Calculated properties

When FeAl2B2 [No. 127] is calculated with HSE06 hybrid DFT (remark: doubtful), the mean atomic volume is 9.7 A^3/atom.

When Pt8PdAu3 [No. 12] is calculated with GGA-PBEsol, the mean atomic volume is 15.5 A^3/atom.

When Pd8B2Sb [No. 12] is calculated with r2SCAN meta-GGA, the mean atomic volume is 14.0 A^3/atom.

When AuSeH [No. 2] is calculated with rev-vdW-DF2, the mean atomic volume is 22.0 A^3/atom.

When V4Cr3 [No. 8] is calculated with r2SCAN meta-GGA, the mean atomic volume is 12.7 A^3/atom.

We ran r2SCAN meta-GGA on Ta8Nb2Pd [C2/m] and found that its mean atomic volume is 17.7 A^3/atom.

We ran vdW-DF-cx on LiNCO [No. 160] and found that its mean atomic volume is 10.8 A^3/atom.

We ran HSE06 hybrid DFT on Sr2PtCd3Ga4 [No. 115] and found that its mean atomic volume is 23.2 A^3/atom.

We ran r2SCAN meta-GGA on ordered Ti3Ga0.25Al0.75 [No. 47] and found that its mean atomic volume is 16.7 A^3/atom.

When Sr2Ga2Al [No. 12] is calculated with r2SCAN meta-GGA, the mean atomic volume is 28.4 A^3/atom.

We ran r2SCAN+U+rVV10 on Fe9(OH)27·5H2O [P1] and found that its mean atomic volume is 8.3 A^3/atom.

When V8Zn2C3N3 [No. 164] is calculated with r2SCAN meta-GGA, the mean atomic volume is 10.4 A^3/atom.

When TiO2 [No. 152] is calculated with r2SCAN meta-GGA, the mean atomic volume is 18.0 A^3/atom. As measured, TiO2 (P42/mnm) has a volume of 10.38 Å³/atom (diffraction).

We ran r2SCAN+U+rVV10 on Rb2AgCrCl6 [No. 225] and found that its mean atomic volume is 25.1 A^3/atom.

When CdNi4O8 [No. 166] is calculated with r2SCAN+U, the mean atomic volume is 11.7 A^3/atom.

When BaSrHg2Sb2 [P-3m1] (at 2 GPa) is calculated with SOGGA, the mean atomic volume is 28.4 A^3/atom.

We ran r2SCAN+rVV10 on Zn2O(CN2) [C2/c] and found that its mean atomic volume is 12.1 A^3/atom.

We ran r2SCAN meta-GGA on Ba2SiSe4 [No. 11] and found that its mean atomic volume is 30.9 A^3/atom.

When Eu2FeH6 [Fm-3m] (-0.5% biaxial strain in the (001) plane) is calculated with r2SCAN meta-GGA, the mean atomic volume is 10.6 A^3/atom.

When ordered TiPtS1.5Se2.5 [No. 6] (+2.25% uniaxial strain along [001]) is calculated with optB88-vdW, the mean atomic volume is 21.9 A^3/atom.

We ran PET-OMat-S (machine-learned potential) on NpSn3 [No. 123] and found that its mean atomic volume is 25.3 A^3/atom. Experimentally, NpSn3 (Pm-3m) has a volume of 24.77 Å³/atom (diffraction).

We ran PET-OMAD-S (machine-learned potential) on AgCu [No. 123] (+2% uniaxial strain along [100]) and found that its mean atomic volume is 14.0 A^3/atom.

When V2Mn3CoSi2 [No. 160] is calculated with optB88-vdW, the mean atomic volume is 11.2 A^3/atom.

When NaIn2I2Cl [No. 15] is calculated with r2SCAN meta-GGA, the mean atomic volume is 34.1 A^3/atom.

We ran r2SCAN meta-GGA on Y2MgAg3 [No. 164] and found that its mean atomic volume is 22.1 A^3/atom.

When Cd2Ga2O5 [No. 160] is calculated with HSE06 hybrid DFT, the mean atomic volume is 12.6 A^3/atom.

When K6PtF12 [R-3] is calculated with r2SCAN meta-GGA, the mean atomic volume is 18.9 A^3/atom.

We ran HSE06 hybrid DFT on CsYCdCl6 [P312] and found that its mean atomic volume is 35.8 A^3/atom.

When scheelite SrWO4 [I41/a] (-3.6% biaxial strain in the (110) plane) is calculated with PET-OMAD-S (machine-learned potential), the mean atomic volume is 13.8 A^3/atom.

We ran BEEF-vdW on KZnP [No. 187] and found that its mean atomic volume is 25.6 A^3/atom. Experimentally, KZnP (P63/mmc) has a volume of 24.48 Å³/atom (diffraction).

We ran r2SCAN meta-GGA on Na3InAs2 [No. 14] and found that its mean atomic volume is 23.8 A^3/atom. In the lab, it shows a volume of 23.91 Å³/atom (diffraction).

We ran r2SCAN meta-GGA on HfN [No. 189] and found that its mean atomic volume is 12.6 A^3/atom. In experiments on HfN (Fm-3m), the volume is 11.53 Å³/atom (diffraction).